DFT results

At the r2SCAN+rVV10 level, tetragonal ZnAl2Se4 in P-42m, tetragonal ([110] axis strained by +1.5%, remaining dimensions unchanged) shows a calculated direct band gap of 2.570 eV. In the lab, unstrained ZnAl2Se4 (I-4) shows a band gap of 3.52 eV (13 K, optical energy gap). According to r²SCAN, tetragonal MnNi12Ga3 in P4/mmm, tetragonal has an E_form of -0.25 eV/atom. At the HSE06 level, monoclinic CuTi2O2(PO4)2 in P21/c, monoclinic shows a max. abs. magnetic moment per Cu atom (within atomic spheres) of 0.78 μ_B. At the r2SCAN with HSE06 band edges level, a Mo-for-vanadium substitution in β-AgVO3 in Cm, monoclinic (site 2a: 0.42 0 0.64) shows a luminescence band width at 300 K for capture of a hole by the defect with charge 0 of 0.37 eV. At the HSE06 level, a neutral Cu vacancy defect (site 3 of 5) in monoclinic PtCu5 in Cm, monoclinic (36-atom supercell) shows a D(E) averaged from about 0.4 eV below to about 0.4 eV above EF of 0.272 states/eV per atom. At the r2SCAN shifted to the HSE06 gap level, monoclinic ordered CuTe0.5Se1.5 in Cc, monoclinic shows a calculated onset energy in excess of the band gap Eg of 0.40 eV, a direct-transition absorption onset at α = 10 × 10⁴ cm⁻¹ of 1.62 eV, a direct-transition absorption coefficient α(589 nm) of 38 per μm and a theoretical maximum power conversion efficiency of a 0.5 μm thick solar cell from direct absorption of 21.1 %. According to PBEsol, a (010)-oriented orthorhombic Ti3P surface in Pnma, orthorhombic has a surface energy per unit area of 2.29 J m-2. According to r²SCAN, MgAu5In4 in P1 has a density of states at the Fermi level of 0.31 per eV per atom. According to r²SCAN, orthorhombic Hf3GaN in Cmcm, orthorhombic has a shear modulus of 105 GPa, a Young's modulus of 261 GPa, a Poisson's ratio σ of 0.24, a crystallographic density Dx of 12.6 g cm⁻³, a modulus of hydrostatic compression of 169 GPa and an AU of 0.39. At the HSE06 + spin-orbit coupling level, the GaSb/InGaSb (In content 18.75%) heterojunction grown on In0.1875Al0.8125Sb(001) shows a ΔEc (second layer relative to the first layer) of -0.0720 eV, a ΔEv (first layer relative to the second layer) of 0.0451 eV, a calculated bandgap of the first layer of 0.305 eV and a calculated bandgap of the second layer of 0.278 eV. At the r2SCAN+rVV10 with HSE06 band edges level, a Ho-for-Cu substitution in tetragonal Cu2MgSiTe4 in I-42m, tetragonal (under the most favorable growth conditions for the defect) (remark: further charges may be stable) shows a ΔHf (EF = E_VBM + Eg/2) of 2.98 eV. At the r2SCAN+rVV10 level, Fm-3m DyH2(111) on R-3c Al2O3(0001) (remark: this method failed a lab check: work of separation) shows a work of separation per unit area of 1.06 J m-2. At the r2SCAN+rVV10 level, cubic Sr3YO4 in I-43m, cubic shows an E_form of -3.05 eV/atom. At the HSE06 + spin-orbit coupling level, hole-type charge carriers in rhombohedral TlInS2 in R-3m, rhombohedral shows a maximum power factor divided by relaxation time at 300 K of 7.2 ×10¹⁰ W/(m K² s), a maximum power factor divided by relaxation time at 600 K of 16 ×10¹⁰ W/(m K² s) and a maximum power factor divided by relaxation time at 900 K of 34 ×10¹⁰ W/(m K² s). According to r²SCAN, triclinic Ba3(VO)2(PO4)4 in P-1, triclinic (300 K) has an intragrain lattice thermal conductivity along a for a grain size of 100 nm of 1.5 W/(m·K), an intragrain lattice thermal conductivity along b for a grain size of 100 nm of 0.83 W/(m·K) and a lattice contribution to the thermal conductivity along c within one grain of size 100 nm of 0.81 W/(m·K). At the r2SCAN+rVV10 with HSE06 band edges level, SrBi2Ta2O9(100) [Cmc21] on Cu3NbS4(100) [P-43m] shows a ΔEv (film relative to the substrate) of -1.41 eV and a ΔEc (film relative to the substrate) of -0.26 eV. According to rev-vdW-DF2, TiAgPtAl in I-4m2 has a D(E) averaged from about 0.2 eV below to about 0.2 eV above EF of 0.452 states/eV per atom and a ⟨vF⟩ of 2.797 10⁵ m/s. According to HSE06, hexagonal TaWSe4 in P-6m2, hexagonal has a max. abs. magnetic moment per Ta atom (within atomic spheres) of 0.36 μ_B. According to r2SCAN+rVV10, trigonal Rb2NaIrCl6 in P-3m1, trigonal has a splitting of the top two valence bands of 0.00 eV. According to r2SCAN+rVV10, CuBr2·4H2O in P21/c has a conduction-band effective mass at 23° from [101] of 31 mₑ and an electron effective mass along the b axis of 33 mₑ. According to HSE06, monoclinic Bi2(SeO3)3 in P21/c, monoclinic has an ε∞ of 3.99, a refraction index of 2.00, a refractive index anisotropy (Δn) of 0.053, an optical reflectivity at photon energies below Eg of 0.111 and an electronic polarizability volume of 26.0 Å³ per formula unit. According to r²SCAN, tetragonal VRu4Si3 in P4/mmm, tetragonal has an ωp of 1.68 eV, a root mean square (RMS) electron velocity on the Fermi surface of 3.03 ×10⁵ m/s, a ρ0λ product of 65.1 ×10⁻¹⁶ Ω m², an ωp,min of 0.57 eV, a largest intraband plasma frequency of 2.02 eV and a ρ0λ along the best axis of 46.6 ×10⁻¹⁶ Ω m². According to HSE06 + spin-orbit coupling, the AlAsSb (Sb content 43.75%)/MgSTe (Te content 37.5%) heterojunction grown on Hg0.5Cd0.5S(110) (remark: this method failed a lab check: barrier for electrons) has a ΔEc (second layer relative to the first layer) of 0.0559 eV. At the r²SCAN level, orthorhombic La2Pd5Zn3 in Ibam, orthorhombic shows a per-atom electron population of the occupied La(5d) states of 2.2, an EF-referenced center of mass of the occupied La 5d partial DOS of -2.77 eV, a per-atom electron population of the occupied La(4f) states of 0.2, an EF-referenced center of mass of the occupied La 4f partial DOS of -2.33 eV, a per-atom electron population of the occupied Pd(4d) states of 9.4 and an EF-referenced center of mass of the occupied Pd 4d partial DOS of -3.17 eV. At the LDA level, hexagonal Ti4AlC2S in P-6m2, hexagonal shows a D(E) averaged from about 0.2 eV below to about 0.2 eV above EF of 0.290 states/eV per atom. According to r²SCAN, tetragonal Y2MgSe3 in I4/mmm, tetragonal has a B0 of 77 GPa. According to r2SCAN+rVV10, triclinic LiCu4Mg9BeAl5Te20 in P1, triclinic has a crystallographic density Dx of 4.43 g cm⁻³, a decomposition energy ΔEd (compound minus competing phases) of 22 meV/atom and an energy of cohesion of 3.39 eV/atom. At the r²SCAN level, tetragonal Sc2Mg2Fe in I4/mmm, tetragonal shows an unscreened free-carrier plasma energy ħω_p of 3.94 eV, a minimum Drude plasma frequency over polarization directions of 1.21 eV, a position of the lowest plasmon resonance of 12.39 eV, a plasmonic figure of merit −ε′/ε″ at 633 nm of 0.41, an αs (opaque sample) of 37 % and a fraction of daylight transmitted by a 10-nm-thick film of 25 %. At the r2SCAN+rVV10 level, monoclinic ZrCl3 in C2/m, monoclinic shows a net magnetization of 0.00 μ_B/atom. At the r²SCAN level, HfGe on Ge(111) shows an interface energy of 0.621 J m-2. According to r2SCAN+rVV10, Ca2SnGeSe4 in P2/m has a formation energy relative to the convex hull of 103 meV/atom, an energy of cohesion of 4.09 eV/atom, a crystallographic density Dx of 4.77 g cm⁻³ and a formation enthalpy with spin-orbit coupling of -1.241 eV/atom. At the r2SCAN0 level, full-Heusler Ni2MnSn shows a net magnetization of 1.25 μ_B/atom. Experiment gives it a saturation moment per atom of 1.012 μB (saturation magnetisation).